DFT results

r2SCAN+rVV10 predicts that trigonal Pa₃TeI₇ (No. 156) has an occupied Te 5p band center relative to the valence band maximum of -2.27 eV, a per-atom electron population of the occupied I(5p) states of 5.1 and an occupied I 5p band center relative to the valence band maximum of -3.66 eV.
r2SCAN predicts that tetragonal MnAuAl₂ (No. 123) has a Re(ε) at 633 nm of -5.2 and an imaginary dielectric function ε2(633 nm) of 25.
r2SCAN gives tetragonal RhPtAg (No. 129) a hyperbolic window width of 0.00 eV and a mean ε2 over 800–2500 nm (interband only, no Drude term) of 73.
r2SCAN+U predicts that trigonal SrMn₂O₃ (No. 164) has an enthalpy of formation of -2.24 eV atom⁻¹.
r2SCAN + SOC gives n-type conduction in monoclinic CsAg₃S₂ (No. 12) (remark: The undoped crystal's own electrons and holes change the coefficient by 10 μV/K or more up to 10¹⁸ per cm³ at 900 K, and the second set's often at heavier doping and lower temperature too. Those values hang on the gap, and on giving electrons and holes the same relaxation time. r2SCAN usually makes a gap too narrow. HSE06 gives these bands a gap of 1.31 eV) a Seebeck coefficient α for a doping density of 1e+18/cm³ at 600 K of -423 μV K⁻¹, a Seebeck coefficient α for a doping density of 1e+19/cm³ at 600 K of -233 μV K⁻¹ and a Seebeck coefficient α for a doping density of 1e+20/cm³ at 600 K of -87 μV K⁻¹.
HSE06+D3(BJ) gives rhombohedral Ge₄SF₆ (No. 146) a c33 of 10.42 GPa, a c44 of 7.77 GPa and a νH of 0.296.
r2SCAN predicts that tetragonal ScCoIn₅ (No. 123) (remark: metallic, and in good metals electrons carry most of the heat) has a Pugh ratio (K/G) of 2.12, a longitudinal sound velocity vL of 4.14 km/s, a S-wave velocity VS of 2.23 km/s, a Debye velocity of 2.49 km/s, a Debye temperature TD of 269 K and a minimum lattice thermal conductivity of 0.63 W m⁻¹ K⁻¹.
r2SCAN+rVV10 gives trigonal LiVS₂ (No. 157) (treated as non-magnetic) a volume per atom of 14.8 Å3/atom. Experimentally, LiVS2 (P-3m1) has a volume of 15.19 Å³/atom (diffraction).
r2SCAN gives hexagonal MgPdSn (No. 189) an unscreened intraband plasma energy of 5.06 eV, a minimum Drude plasma frequency over polarization directions of 4.69 eV, an energy of the lowest plasmon mode of 13.66 eV, a −ε′/ε″ (633 nm) of 0.33, a solar absorptance of an opaque sample of 35 % and a visible light transmittance of a 10 nm film of 27 %.
PBEsol predicts that rhombohedral BaPbF₆ (No. 148) ([1-100], [0001] shear strain component = +2.25%) has a calculated Eg^dir of 3.329 eV.
r2SCAN gives monoclinic Ba₂SrCaO₄ (No. 10) a stiffness matrix element C44 of 49.9 GPa, a stiffness matrix element C55 of 50.8 GPa, a stiffness matrix element C66 of 43.8 GPa, a stiffness matrix element C15 of -3.7 GPa, a stiffness matrix element C25 of 3.2 GPa and a stiffness matrix element C35 of -0.2 GPa.
r2SCAN+U predicts that tetragonal Ra₂FeNpO₆ (No. 139) has a mh (∥ ab) of 1.8 m_e.
r2SCAN+U predicts that orthorhombic CoSc₂IrO₈ (No. 65) has a R at λ = 450 nm of 31 %, a R at λ = 550 nm of 34 %, a R at λ = 633 nm of 38 % and a R at λ = 650 nm of 38 %.
r2SCAN gives orthorhombic YSc₂As₃ (No. 71) a distance between the nearest scandium and arsenic atoms of 2.74 Å and a distance between the nearest yttrium and arsenic atoms of 2.81 Å.
r2SCAN gives orthorhombic SrZnO₂ (No. 62) (at a temperature of 300 K) a lattice thermal conductivity κL in the a direction of 5.3 W m⁻¹ K⁻¹, a lattice thermal conductivity along [010] of 6.5 W m⁻¹ K⁻¹ and a lattice thermal conductivity along the c axis of 3.9 W m⁻¹ K⁻¹.
r2SCAN+rVV10 gives monoclinic Sc₄SbTe₄ (No. 12) a distance between the nearest scandium and antimony atoms of 2.89 Å and a distance between the nearest scandium and tellurium atoms of 2.89 Å.
r2SCAN gives monoclinic Zr₂Ni₇ (No. 12) an electron-phonon resistivity at 300 K of 24.0 micro-ohm cm.
r2SCAN predicts that tetragonal SrRh₂SnSb (No. 129) has a mean net atomic charge of Sr from Bader analysis of 1.42 e, a mean net atomic charge of Rh from Bader analysis of -0.87 e, a mean net atomic charge of Sn from Bader analysis of 0.21 e and a mean net atomic charge of Sb from Bader analysis of 0.11 e.
r2SCAN + SOC predicts that monoclinic Zn₃AsBr₃ (No. 6) has a valence-band spin-splitting energy of 0.00 meV, a k-linear spin-splitting coefficient of the valence band of 0.14 eV Å, a SOC-induced conduction-band spin splitting of 0.00 meV and a spin-splitting coefficient αCB of 0.06 eV Å.
HSE06 predicts that a neutral Se vacancy (site 1 of 7) in Cd6HgSe7 (R3m) (42-atom cell) has a calculated max. energy gap near EF of 1.294 eV and a calculated occupied-unoccupied gap of 1.294 eV.
r2SCAN+U gives LuTiO3 (Pnma) a modulus of elasticity in shear of 75.0 GPa, a modulus of elasticity of 199 GPa, a Poisson's ratio (μ) of 0.33, a crystal density of 7.97 g cm⁻³, a bulk modulus of elasticity of 184 GPa and an elastic anisotropy index Aᵁ of 0.30.
r2SCAN gives tetragonal NbPt₃Zn₂ (No. 123) a modulus of elasticity in shear of 85.6 GPa, a modulus of elasticity of 226 GPa, a Poisson's ratio (μ) of 0.32, a crystal density of 15.1 g cm⁻³, a bulk modulus of elasticity of 209 GPa and an elastic anisotropy index Aᵁ of 0.66.
r2SCAN predicts that tetragonal Ca₄YPt₅ (No. 123) has a modulus of elasticity in shear of 34.4 GPa, a modulus of elasticity of 90.6 GPa, a Poisson's ratio (μ) of 0.32, a crystal density of 9.70 g cm⁻³, a bulk modulus of elasticity of 81.9 GPa and an elastic anisotropy index Aᵁ of 0.10.
r2SCAN shifted to the HSE06 gap predicts that trigonal BaPdPtO₆ (No. 149) has a refractive index n (λ → ∞) of 3.15, an optical permittivity ε_opt of 9.89, a zero-frequency electronic birefringence Δn(0) of 0.651, a birefringence (λ = 589 nm) of 1.433 and a direct absorption onset at α = 1 μm⁻¹ of 1.23 eV.
r2SCAN + SOC predicts that tetragonal SrFe₄Al₈ (No. 139) has a Sr orbital moment for magnetization along the a axis of -0.001 Bohr magnetons.
r2SCAN predicts that trigonal CsNi₂S₃ (No. 164) has an enthalpy of formation of -0.77 eV atom⁻¹.
HSE06 gives a missing arsenic atom in tetragonal ordered AlSb₀.₅As₀.₅ (No. 115) a (+/-) level relative to the valence band maximum of 0.76 eV and a (+/-) level's depth below the conduction band minimum of 0.62 eV.
r2SCAN+rVV10 with HSE06 band edges gives LiBr(100) (Fm-3m) deposited on CoAsS(010) (Pca2₁) a valence band offset Ev(film) − Ev(substrate) of -2.09 eV and a conduction band offset Ec(film) − Ec(substrate) of 2.25 eV.
r2SCAN predicts that Cs3AuGe4 (Pmmn) has an rms vibrational amplitude of cesium along a single axis at T = 0 K of 0.055 Å, an rms vibrational amplitude of gold along a single axis at T = 0 K of 0.041 Å and an rms vibrational amplitude of germanium along a single axis at T = 0 K of 0.051 Å.
r2SCAN gives tetragonal Ti₄MoCo₅ (No. 123) a per-atom electron population of the occupied Ti(3d) states of 2.9, a DOS-weighted average of E − EF over occupied Ti 3d states of -2.36 eV, a per-atom electron population of the occupied Mo(4d) states of 5.4, a DOS-weighted average of E − EF over occupied Mo 4d states of -2.88 eV, a per-atom electron population of the occupied Co(3d) states of 7.7 and a DOS-weighted average of E − EF over occupied Co 3d states of -2.77 eV.
PBEsol predicts that orthorhombic Sc₂Hf₃ZrAl₆ (No. 44) has a D(E) averaged from about 0.4 eV below to about 0.4 eV above EF of 0.764 states/eV per atom and an energy of mixing ΔE_mix (reference states: ScZr₂Al₃ and ScHf₂Al₃, both in space group Imma) of 2.145 meV per atom.
r2SCAN predicts that MgCu2Ga4 (C2/m) (remark: elastically unstable) has a crystal density of 6.45 g cm⁻³.